Computed values

Formula; Symmetry; Method; r2SCAN-calculated gap in the absence of spin-orbit effects [eV]; lab value
CsRb(SeH)2; Pm; r²SCAN; 3.14; -
BaTeSe2; P2/m; r²SCAN; 0.42; -
RbCuHfSe3; P2_1/m; r²SCAN; 0.54; RbCuHfSe3 (Cmcm): band gap 1.2 eV (powder, diffuse reflectance)
Na2Cu2ZrS4; C2/m; r²SCAN; 0.11; -
NaLa2PaO6; R3; r²SCAN; 3.87; -
Ac2TiP2N6; R-3m; r²SCAN; 1.31; -
CsPaUO6; Imma; r²SCAN; 2.27; -
C15H14Cl2N2O2; P-1; r²SCAN; 3.47; -
CsTlPbS2; C2/m; r²SCAN; 1.43; -
SrSnSe3; Pnma; r²SCAN; 0.38; -
Ba4PbTi3O12; Im-3m; r²SCAN; 1.96; -
C14H12O2; P-1; r²SCAN; 3.40; -
PtP2O6; Pmna; r²SCAN; 2.90; -
CdGeO3; C2/c; r²SCAN; 2.18; -
Na3NbO4; C2/m; r²SCAN; 4.50; -
Rb2TlYCl6; P2_1/c; r²SCAN; 4.68; -
CsKCaH4; I4mm; r²SCAN; 3.58; -
C6H6ClN; Pnma; r²SCAN; 2.85; -
YInTe2; R3m; r²SCAN; 0.12; -
C11H16N3O8P; P-1; r²SCAN; 2.21; -
K2Li2SiO4; P-1; r²SCAN; 4.92; -
FrSbS2; C2/c; r²SCAN; 2.09; -
pure-silica ZSM-23 (SiO2); Pmmn; r²SCAN; 6.20; SiO2 (phase not stated): band gap 9.0 eV (300 K)
CeCuNTe; P4/nmm; r²SCAN; 0.27; -
Ti2Pt2GaSb; I-42d; r²SCAN; 0.92; -
Li2PbCdF8; Cmmm; r²SCAN; 2.65; -
CsKTl2I4; P2/m; r²SCAN; 3.26; -
NaCu2NbS4; Ama2; r²SCAN; 1.92; -
C15H12Cl2N2O2; P-1; r²SCAN; 2.72; -
CuAlIBr3; P1; r²SCAN; 2.99; -
SbP3O9; Cc; r²SCAN; 5.17; -
SrGa2P2; P21/c; r²SCAN; 1.47; -